Q: What does r2SCAN meta-GGA give for double perovskite Sr$_2$InIrO$_6$?
A: The electron effective mass is 4.60 m_e.

Q: What does r2SCAN meta-GGA give for non-crystalline tantalum-silicon (74 at.% Ta and 26 at.% Si) (remark: a learned potential made the glass)?
A: The density is 13.7 g/cc.

Q: What does DD-r²SCANH give for GdCuO2 (space group P63/mmc) (at 1.5 GPa)?
A: The net magnetization is 1.75 Bohr magnetons per atom.

Task: estimate the r2SCAN meta-GGA result for Ti5Co6Cu (space group Immm).
Answer: magnetization 0.24 T and spin polarization of the density of states at the Fermi level 80 %

Q: What does r2SCAN meta-GGA give for cesium hexafluorobromate (space group R-3m) (biaxially strained by +0.75% in the (11-20) plane)?
A: The cell volume per atom is 19.0 A^3/atom.
Experimentally, unstrained CsBrF6 (R-3) has a volume of 17.48 Å³/atom (diffraction).

Task: estimate the r²SCAN+rVV10 result for MgGa$_2$Te$_4$ (space group I-42m).
Answer: averaged Mg self-IFC 86 N/m, averaged Ga self-IFC 119 N/m and averaged Te self-IFC 104 N/m

Task: estimate the MEAM (force field) result for MnFe$_3$Ni$_{12}$ (space group P4/mmm).
Answer: cell volume per atom 11.2 A^3/atom

Q: What does r²SCAN+rVV10 give for the Cr(110)/Nb-terminated 211 MAX-structured Nb$_2$AlC(0001) interface?
A: The reversible work per unit area to separate the interface into two free surfaces is 4.58 J/m^2, the interfacial work of adhesion (bounded above by 2γ of the metal) is 4.58 J/m^2 and the equilibrium interfacial distance d$_0$ is 2.42 Å.

Task: estimate the r²SCAN+rVV10 result for orthorhombic PtSi(011) on fcc Cu(111).
Answer: work per unit area to separate the interface into two free surfaces 2.77 J/m^2, closest atomic contact across the interface 2.21 Å and CPD 0.0969 eV

Task: estimate the r²SCAN+rVV10 with HSE06 band edges result for orthorhombic MoO$_3$(100)/cubic RbI(110).
Answer: valence-band offset (MoO$_3$ minus RbI) -2.67 eV and conduction-band offset (MoO$_3$ minus RbI) -4.07 eV

Q: What does r2SCAN meta-GGA give for La$_2$PdCu$_3$As$_4$ (space group P-4m2)?
A: The absorptive part of the interband relative permittivity at 0.5 eV is 42, the absorptive part of the interband relative permittivity at 0.75 eV is 24, the absorptive part of the interband relative permittivity at 1 eV is 18, the absorptive part of the interband relative permittivity at 1.25 eV is 13, the absorptive part of the interband relative permittivity at 1.5 eV is 16 and the absorptive part of the interband relative permittivity at 2 eV is 21.

Q: What does r²SCAN with spin–orbit coupling give for thorium nitride bromide (space group P4/nmm)?
A: The spin splitting of the valence band is 0.00 meV, the linear-in-k valence-band spin-splitting parameter is 0.00 eV Å, the spin splitting of the conduction band is 0.00 meV and the conduction band spin splitting parameter α$_c$ is 0.00 eV Å.

Q: What does r2SCAN meta-GGA give for Zr$_7$Co$_2$Pt$_2$ (space group Imm2)?
A: The formation enthalpy is -0.47 eV atom⁻¹.

Task: estimate the r²SCAN+U result for Cs$_3$V$_4$O$_8$(TeO$_3$)$_2$Cl (space group Pnnm).
Answer: mean-field ordering temperature 16 K, Weiss constant θ -16 K, spin-wave bandwidth 8.3 meV and maximum magnon propagation speed 6.7 km s⁻¹

Task: estimate the r2SCAN meta-GGA result for calcium selenite (space group P2$_1$/c) (remark: without LO-TO splitting).
Answer: ω$_{max}$(Γ) 831 1/cm

Q: What does r²SCAN+rVV10 give for the (3 3 1) face of Pt$_2$ZnGa (space group Fm-3m)?
A: The WF is 4.84 eV.

Task: estimate the r2SCAN meta-GGA result for ordered CrIn$_{0.5}$Ga$_{0.5}$O$_4$ (space group Imm2) (using the Mo$_2$InGaO$_8$ cell parameters).
Answer: DOS within ~0.4 eV of E$_F$ 0.342 states/eV per atom, spin polarization around the Fermi energy 99.86 % and maximum site-projected spin moment 1.612 Bohr magnetons

Task: estimate the r2SCAN meta-GGA result for Y$_3$NiPt$_2$Pb$_3$ (space group P-62m).
Answer: reflectivity (450 nm) 50 %, reflectivity (550 nm) 51 %, reflectivity (633 nm) 52 % and reflectivity (650 nm) 53 %

Task: estimate the r2SCAN meta-GGA result for Sn2F3I (space group Cmcm).
Answer: cell volume per atom 23.1 A^3/atom
In the lab, it shows a volume of 22.97 Å³/atom (diffraction).

Task: estimate the r2SCAN meta-GGA result for AuSbSn (space group R-3m) (on the lattice of CuSbSn).
Answer: DOS within ~0.2 eV of E$_F$ 0.242 states/eV per atom

Task: estimate the r2SCAN meta-GGA result for ordered In$_{0.5}$Ga$_{0.5}$Se$_{0.125}$S$_{0.125}$Te$_{0.75}$ (space group Pm) (remark: doubtful: it includes the strain energy of another functional's geometry).
Answer: formation enthalpy -0.32 eV atom⁻¹

Q: What does r2SCAN meta-GGA give for Al2TiO5 (space group Amm2)?
A: The shear modulus μ is 103 GPa and the modulus of elasticity is 267 GPa.
In experiments on Al2TiO5 (Cmcm), the Young's modulus is 18 GPa (300 to 1260 K, mean over range, likely microcracked ceramic).

Q: What does r2SCAN meta-GGA give for Ti$_3$TeO$_8$ (space group P1)?
A: The largest linear electro-optic coefficient is 6.06 pm/V, the maximum electro-optic figure of merit n³r is 35.4 pm/V and the maximum electro-optic figure of merit n³r/ε (ε along the field) is 4.31 pm/V.

Task: estimate the r²SCAN shifted to the HSE06 gap result for RbPuO$_4$ (space group P2$_1$/c).
Answer: direct optical absorption onset E$_{onset}$ at 1 μm⁻¹ 3.33 eV, theoretical blueshift of the absorption onset from the bandgap 0.13 eV, direct optical absorption onset E$_{onset}$ at 10 μm⁻¹ 3.52 eV, α$_{dir}$(589 nm) 0.00 per μm and ideal solar cell efficiency η (thickness L = 0.5 μm, direct absorption) 2.1 %